formula, symmetry, system, lab value, theory, average volume per atom [Å³/atom]
Cs3Sb2I6Br3, P-3m1, -, -, r2SCAN+rVV10, 42
Y4CoSe2S, P2/m, -, -, r²SCAN, 23
PbCd4TeSe4, Cm, -, -, r²SCAN, 32
Na3CeNp2S6, C2/m, -, -, r²SCAN, 24
KHF2, P63/mmc, -, KHF2 (I4/mcm): volume 13.68 Å³/atom (diffraction), HSE06, 17
Y4NiB14, P4/mnc, -, -, r²SCAN, 10
SrMgAg5, I-4m2, -1.5% uniaxial strain along [001], -, PET-OMAD-S (machine-learned potential), 20
PoSe2, Pbca, -, -, HSE06+D3, 30
CaMgSn, P63mc, -, CaMgSn (Pnma): volume 26.68 Å³/atom (diffraction), PBEsol, 26
SmTh3Sn12, P4/mmm, -, -, r²SCAN, 27
BiInO3, R3c, -, BiInO3 (Pna21): volume 13.99 Å³/atom (diffraction), r2SCANh, 14
TaMo3S8, Imm2, 3 GPa, -, rev-vdW-DF2, 17
BaTiAsPS8, P3, -, -, PBEsol, 22
Ba3Cu2, P4/mbm, -, -, r²SCAN, 37
TaAg8, I4/mmm, 8 GPa, -, MACE-MPA-0 (machine-learned potential), 17
SrHf2Pt2, I4/mmm, -, -, r²SCAN, 23
SrCa2SSe2, Immm, (001) in-plane biaxial strain of -1.2%, -, r²SCAN, 26
double perovskite Ba2YSbO6, -, -, -, r²SCAN, 15
Ti2CoCuAl4, R-3m, -, -, r²SCAN, 14
Cr2Mn, Cmcm, (010) in-plane biaxial strain of +0.8%, -, r²SCAN, 11
NaBaBO3, C2/m, -, volume 13.51 Å³/atom (diffraction), r²SCAN, 13
Rb2AgF5, P4/mmm, -, -, SevenNet-l3i5 (machine-learned potential), 21